First-principles data

Q: What does HSE06 give for InScTe₂ in R3̄m?
A: The average volume per atom is 31.0 A^3/atom.

Q: What does r²SCAN give for As₃KMg₄ in R3̄m?
A: The average volume per atom is 25.0 A^3/atom.

Q: What does r²SCAN give for NiIr5 in Cmmm?
A: The average volume per atom is 13.7 A^3/atom.

Q: What does PBEsol give for ordered ZnS₀.₅Se₀.₅ in I4̄2d?
A: The average volume per atom is 20.8 A^3/atom.

Q: What does r²SCAN give for olivine-type Cl₄Li₂Zn?
A: The average volume per atom is 20.4 A^3/atom.
In experiments on it, the volume is 20.68 Å³/atom (diffraction).

Q: What does HSE06+D3 give for C₇H₇BrN₂S in P1̄ (under 1 GPa pressure)?
A: The average volume per atom is 11.1 A^3/atom.
When C7H7BrN2S (P-1) at ambient pressure is measured, the volume is 11.90 Å³/atom (100 K, diffraction).

Task: estimate the r²SCAN result for a disordered solid solution of SrTi₀.₂₅Ru₀.₇₅O₃ in Pm3̄m.
Answer: average volume per atom 12.1 A^3/atom

Task: estimate the r²SCAN result for Ba2Ir3O8 in C2/m (+2.4% biaxial strain in the (001) plane).
Answer: average volume per atom 15.6 A^3/atom

Task: estimate the r²SCAN result for CoZnSi in P21/m.
Answer: average volume per atom 13.5 A^3/atom

Task: estimate the r2SCAN+rVV10 result for ClSb₂Se in R3̄m.
Answer: average volume per atom 30.0 A^3/atom

Task: estimate the r2SCAN+rVV10 result for Ir₂Te₂Y₅ in Cmce.
Answer: average volume per atom 25.8 A^3/atom

Task: estimate the HSE06+D3 result for CuBe2AlTe4 in I-42m.
Answer: average volume per atom 23.7 A^3/atom

Q: What does PBEsol give for Sc2SnN3 in Immm?
A: The average volume per atom is 12.1 A^3/atom.

Q: What does PBEsol give for HfRuSi₂Ti in I4̄m2?
A: The average volume per atom is 15.5 A^3/atom.

Q: What does r²SCAN give for ScFeC2 in Amm2 (remark: doubtful)?
A: The average volume per atom is 10.6 A^3/atom.

Task: estimate the LDA result for Hg3STe2 in Cc.
Answer: average volume per atom 30.5 A^3/atom

Task: estimate the r²SCAN result for Ag₂La₂SSe₅Sr₂ in C2/m.
Answer: average volume per atom 27.7 A^3/atom

Task: estimate the r²SCAN result for Rb2PbHf3O8 in R3m.
Answer: average volume per atom 17.6 A^3/atom

Q: What does r²SCAN give for Ag₂Ca₂Sn₃ in Cmcm?
A: The average volume per atom is 25.6 A^3/atom.

Task: estimate the r2SCAN+U+rVV10 result for KPbMnCl6 in C2/c.
Answer: average volume per atom 29.1 A^3/atom

Q: What does r²SCAN give for InLa₂Pd₄Zn₃ in P4̄m2?
A: The average volume per atom is 20.1 A^3/atom.

Q: What does r2SCAN+U give for Gd₅O₁₂V₂ in C2?
A: The average volume per atom is 13.3 A^3/atom.

Q: What does MACE-MPA-0 (machine-learned potential) give for CoNb₄PdTi₆ in I4/mmm?
A: The average volume per atom is 16.6 A^3/atom.

Task: estimate the LDA result for CsP₃ in I4/mcm.
Answer: average volume per atom 33.4 A^3/atom